At the r²SCAN+rVV10 level, C7H8O (P21, No. 4) shows a bulk elastic modulus of 11 GPa.

At the PBEsol level, Cs2AgCl (R3m, No. 160) shows a calculated minimum direct energy gap of 1.927 eV.

According to r2SCAN, Ca2RhO4 (Cmmm, No. 65) has an atomic volume of 14 A^3/atom.

At the r2SCAN level, a neutral Yb vacancy defect in CsCl-type YbTl (Yb-rich) shows an E_f (unrelaxed) of 1.83 eV and a change in total magnetization of 0.0 Bohr magnetons.

According to r2SCAN, TmPdIn (P-62m, No. 189) has an electrical resistivity at 300 K of 45 μΩ cm.

According to r²SCAN+rVV10 with HSE06 band edges, I-42m Ag2ZnSnS4(001) grown on F-43m BP(110) has a ΔE_v (film relative to the substrate) of 0.482 eV and a ΔE_c (film relative to the substrate) of -0.144 eV.

According to r²SCAN+rVV10, Te3Se (P4/mmm, No. 123) has a Fermi-level density of states of 0.52 per eV per atom.

According to r²SCAN+U, LiMnFeF6 (P321) has an axial strain ε_a (%) at a volume strain of 1% of 0.29 and a percent expansion of the c axis for 1% volume expansion of 0.41.

At the vdW-DF-cx level, ZrRh2Cu (P4/mmm) shows a mean density of states in a window of roughly ±0.2 eV centred on E_F of 0.851 states/eV per atom and a mean Fermi velocity ⟨v_F⟩ of 3.023 10⁵ m/s.

According to r2SCAN, Rb2NaAl6F21 (C2, No. 5) (remark: signs depend on the cell's orientation) has a SHG tensor component d22 of 0.05 pm/V, a SHG tensor component d14 of -0.02 pm/V, a SHG tensor component d23 of -0.02 pm/V and a SHG tensor component d16 of 0.02 pm/V.

According to r2SCAN, bct silicon (I4/mmm, No. 139) (remark: without LO-TO splitting) has a top zone-centre optical mode of 541 1/cm. In the lab, Si (diamond cubic, Fd-3m) shows a highest zone-centre phonon of 520 cm⁻¹ (single crystal, micro-Raman).

At the PBEsol level, silver aluminum selenide (AgAlSe2) (P42/m, No. 84) (remark: doubtful: two programs disagree under PBEsol) shows an average κ_L at 300 K of 1.276 W/(m·K), a lattice thermal conductivity perpendicular to the c axis at 300 K of 0.584 W/(m·K), a c-axis phonon thermal conductivity κ_ph at T = 300 K of 2.659 W/(m·K) and a lattice thermal conductivity (κ_xx + κ_yy + κ_zz)/3 at 300 K with one isotope per element of 1.287 W/(m·K).

According to r2SCAN, Sc2IrPdIn4 (Amm2, No. 38) has a Re ε_r at 633 nm wavelength of -1.7 and an imaginary part of the relative permittivity at 633 nm of 18.

According to r²SCAN+rVV10, Sr2Sc2Bi2S (I4/mmm) has an unscreened free-carrier plasma energy ħω_p of 2.28 eV, a smallest principal value of unscreened ħω_p of 1.46 eV, a lowest plasmon energy of 13.00 eV, an absorptance averaged over the solar spectrum in the opaque limit of 63 %, a visible light transmission (VLT) through a 10 nm film of 39 % and a width of the hyperbolic frequency range of 0.00 eV.

At the r²SCAN+SOC level, neptunium trichloride (NpCl3) (P63/m, No. 176) shows a maximum local spin moment of 3.835 Bohr magnetons and a magnitude of the largest atomic orbital magnetic moment of 1.067 Bohr magnetons.

At the r2SCAN level, Sr3Ni2Rh7 (R-3m) shows an atomic volume of 18 A^3/atom.

At the r2SCAN level, Ca4HfN4 (P-1, No. 2) shows a m*_DOS (electrons) of 0.44 m_e, a 300 K effective density of conduction-band states N_C of 7.3e+18 per cm³, an energy difference between the first and second conduction bands of 0.74 eV, a valence-band hole effective mass of 2.7 m_e, a hole density-of-states effective mass of 3.1 m_e and an effective density of states for holes at T = 300 K of 1.4e+20 per cm³.

At the r²SCAN+rVV10 level, C13H17NO2S (P-1, No. 2) shows a distance to the convex hull of 155 meV per atom, a cohesive energy of the solid of 4.70 eV per atom and a mass density of 1.37 g/cm3.

At the r2SCAN level, Ca3LaIr (P4/mmm, No. 123) shows a mass density of 4.16 g/cm3, a formation energy with respect to competing phases of 34 meV per atom, a cohesive energy of the solid of 3.78 eV per atom and a DOS(E_F) of 0.72 per eV per atom.

According to r2SCAN, CaMg2Ti2O7 (Imm2, No. 44) has an electron effective mass along the a axis of 0.89 m_e, an effective electron mass in the c direction of 8.5 m_e and an effective mass of electrons along the crystallographic b axis of 12 m_e.

At the r²SCAN+D3(BJ) level, LiZnCl3 (Cmc21, No. 36) shows an atomic volume of 21 A^3/atom.

According to HSE06, Pd2SeI2 (I41/amd) has a magnetic moment per atom of 0.0 μB/atom.

According to r2SCAN, Tl2SeI4 (I4/mmm, No. 139) has a harmonic average of the effective mass of holes over crystal directions of 0.854 m_e.

According to r2SCAN, Ba4Mo3S7 (Fm-3m) has an atomic volume of 26 A^3/atom.